Experiment gives MoO3 (orthorhombic alpha-MoO3, Pnma) a smallest direct gap of 3.2 eV (nanostructure, diffuse reflectance spectroscopy).
Task: estimate the HSE06 result for β′-molybdenum(VI) oxide in P2<sub>1</sub>/c (at p = 4.5 GPa).
Answer: calculated smallest direct gap 3.161 eV

Experimentally, LiSrAl3N4 (P-1) has a density of 3.67 g/cm³ (Eu2+-activated phosphor).
Q: What does r2SCAN give for strontium lithium nitridoaluminate in P-1?
A: The shear modulus is 98.6 GPa, the Young's modulus is 239 GPa, the Poisson ratio is 0.21, the density is 3.72 g/cm³, the hydrostatic bulk modulus is 139 GPa and the universal anisotropy index is 0.08.

Task: estimate the PBEsol result for a Sr<sub>4</sub>AuGa(110) slab in P4/mmm (8.2 Å thick) (remark: doubtful).
Answer: density of states within about 0.2 eV of the Fermi level 1.059 states/eV per atom

Task: estimate the r2SCAN+rVV10 result for BaZrWO<sub>6</sub> in P312.
Answer: hole mass (harmonic mean over directions) 1.133 m_e

Q: What does HSE06 give for Tb on Dy's site in Cs3Tb2DyS6 in C2/m (remark: 4f levels left out)?
A: The transition level above valence band (+2/0) is 0.02 eV and the transition level below conduction band (+2/0) is 2.98 eV.

Q: What does PET-MAD-S 1.6 (machine-learned potential) give for AgSnGaF<sub>6</sub> in P312?
A: The energy of formation is -2.32 eV/atom.

Q: What does r2SCAN+rVV10 with HSE06 band edges give for the V<sub>Sc</sub> defect in ScInSe<sub>2</sub> in R3m (Δμ at the growth limit of lowest defect ΔH<sub>f</sub>)?
A: The formation energy with Fermi level in mid gap is 0.39 eV.

Q: What does r2SCAN give for Ac<sub>2</sub>TcO<sub>5</sub> in I4/m?
A: The mean electron mass is 7.70 m_e.

Q: What does r2SCAN+rVV10 give for the monolayer TiS<sub>3</sub>/Al(111) interface (remark: the sheet didn't stay whole)?
A: The unrelaxed work of separation is 1.57 J/m², the spacing is 2.39 Å and the work function of the contact is 4.06 eV.

Q: What does r2SCAN give for ErAgGe in P-62m?
A: The resistivity times mean free path along worst axis is 217 ×10⁻¹⁶ Ω m².

Q: What does r2SCAN+rVV10 give for Rb6Au2OF in R-3m?
A: The resistivity times mean free path along worst axis is 116 ×10⁻¹⁶ Ω m².

Task: estimate the r2SCAN+rVV10 result for triclinic HfZrO<sub>4</sub>(001) [baddeleyite (001)] on tetragonal Ca<sub>2</sub>ZnN<sub>2</sub>(001).
Answer: work of separation 1.73 J/m², shortest distance across 2.22 Å and interface dipole 3.05 eV

Q: What does HSE06 give for C<sub>3</sub>H<sub>6</sub>O<sub>2</sub> in Pnma?
A: The calculated band gap is 5.65 eV.

Task: estimate the r2SCAN+SOC result for CrMn2InN in P4/mmm.
Answer: magnetic anisotropy constant -0.77 MJ/m³ and magnetic anisotropy energy -0.11 meV per magnetic atom

Q: What does r2SCAN+rVV10 give for monoclinic Sr<sub>2</sub>B<sub>2</sub>O<sub>5</sub>(101) on tetragonal GeO<sub>2</sub>(100)?
A: The work of separation is 0.36 J/m², the shortest distance across is 2.73 Å and the interface dipole is -2.12 eV.

Task: estimate the TPSS result for ZrNbCN in Pmma (remark: doubtful: it includes the strain energy of another functional's geometry).
Answer: energy of formation -1.12 eV/atom

Q: What does r2SCAN+rVV10 give for F-43m ZnS(111)B on Fm-3m CaF2(111), fit 4?
A: The work of separation is 0.633 J/m², the shortest distance across is 1.92 Å and the interface dipole is -0.164 eV.

Q: What does HSE03 give for a (110) film of Sc4Ru3Si (about 9 Å thick (on the ordered crystal's own axes), with Ir for the outermost Ru) (remark: doubtful)?
A: The density of states within about 0.2 eV of the Fermi level is 0.528 states/eV per atom.

Task: estimate the r2SCAN+rVV10 shifted to the HSE06 gap result for Na<sub>2</sub>Sn<sub>2</sub>S<sub>3</sub> in Cm.
Answer: calculated onset above band gap 0.15 eV, onset of direct absorption at 10 per μm 2.67 eV, direct absorption at 589 nm 1.8 per μm and efficiency of an ideal solar cell 0.5 μm thick by direct absorption 19.1 %

Q: What does r2SCAN give for SnGe<sub>7</sub> in P-43m?
A: The reflectance (450 nm) is 44 %, the reflectance (550 nm) is 43 %, the reflectance (633 nm) is 44 % and the reflectance (650 nm) is 45 %.

Task: estimate the r2SCAN result for Y<sub>6</sub>Cu<sub>2</sub>In in Immm.
Answer: magnetisation 0.023 T and spin polarisation at Fermi level -19 %

Q: What does r2SCAN give for Nb<sub>2</sub>WRh<sub>9</sub> in P4/mmm?
A: The plasma frequency is 5.25 eV, the rms Fermi velocity is 5.45 ×10⁵ m/s, the resistivity times mean free path is 10.3 ×10⁻¹⁶ Ω m², the lowest plasma frequency is 5.00 eV, the highest plasma frequency is 5.37 eV and the resistivity times mean free path along best axis is 9.82 ×10⁻¹⁶ Ω m².

Task: estimate the r2SCAN result for silicon ditelluride in P-3m1.
Answer: root-mean-square Fermi velocity 5.37 10⁵ m/s, plasma frequency along a 4.27 eV, plasma frequency along b 4.27 eV and plasma frequency along c 2.42 eV

Task: estimate the r2SCAN result for Y<sub>2</sub>ScIr<sub>2</sub> in P4/mbm.
Answer: field gradient Vzz (Y) -6.15 ×10²¹ V/m², field gradient's asymmetry (Y) 0.87, field gradient Vzz (Sc) 5.40 ×10²¹ V/m², field gradient's asymmetry (Sc) 0.00, quadrupole coupling size (Sc) 28.7 MHz and highest NQR line (Sc) 6.15 MHz